At the DFT-r2SCAN level, Pt<sub>6</sub>GeSi<sub>2</sub> [Fmmm] (-0.8% isotropic strain within the (001) plane) shows a N(E) within ~0.2 eV of E<sub>F</sub> of 0.253 states/eV per atom, a strain energy per atom of 2.951 meV atom⁻¹ and a direction-averaged in-plane stress σ<sub>ip</sub> (positive for tension) of -3.530 GPa. According to r2SCAN+D3(BJ)-ATM+SOC, Lu<sub>3</sub>GeS<sub>2</sub> [P-3m1] has an average volume per atom of 21 A^3/atom. According to DFT-r2SCAN, Y<sub>2</sub>SiSe [I4<sub>1</sub>/amd] has a theoretical VBM–CBM gap of 0.0 eV. According to DFT-PBEsol, xenotime-type lutetium phosphate has a wavenumber of the lowest-lying optical phonon at the Brillouin zone centre (negative if imaginary) of 114.5 cm-1, a κ<sub>l</sub>,avg (300 K) of 14.39 W/mK, a lattice thermal conductivity perpendicular to the c axis at 300 K of 13.12 W/mK, a lattice thermal conductivity κ<sub>L</sub> along c at 300 K of 16.93 W/mK and an isotropic average of the lattice thermal conductivity tensor at 300 K in the absence of isotopic disorder of 14.41 W/mK. In the lab, it shows a thermal conductivity of 11.97 W/(m K) (polycrystal, 98% dense, 293 K, from thermal diffusivity and specific heat). At the DFT-r2SCAN level, CaY2Sc [P4/mmm] shows an ε″ (interband, 3 eV) of 6.8 and an ε″ (interband, 5 eV) of 3.8. At the PET-OMAD-S (machine-learned potential) level, Ba<sub>2</sub>MgB<sub>2</sub>O<sub>6</sub> [R-3m] shows a single-crystal elastic constant C11 of 189.9 GPa, a single-crystal elastic constant C12 of 158.1 GPa, a single-crystal elastic constant C13 of 46.03 GPa, a single-crystal elastic constant C33 of 83.59 GPa and a single-crystal elastic constant C44 of -21.09 GPa. According to DFT-r2SCAN, Hf<sub>2</sub>ZrPd<sub>4</sub>Sb<sub>4</sub> [I-42m] (calculated at 300 K) has a third-order force as a percentage of the second-order force for classical thermal displacements of 16, a four-phonon scattering as a percentage of all scattering of heat-carrying phonons of 3 and a Wigner coherence term as a percentage of total κ<sub>L</sub> of 1. At the DFT-r2SCAN level, BaSr<sub>3</sub>Nb<sub>4</sub>O<sub>12</sub> [P4/mmm] shows a reflectivity at 450 nm of 6 %, a reflectivity at 550 nm of 12 %, a reflectivity at 633 nm of 82 % and a reflectivity at 650 nm of 84 %.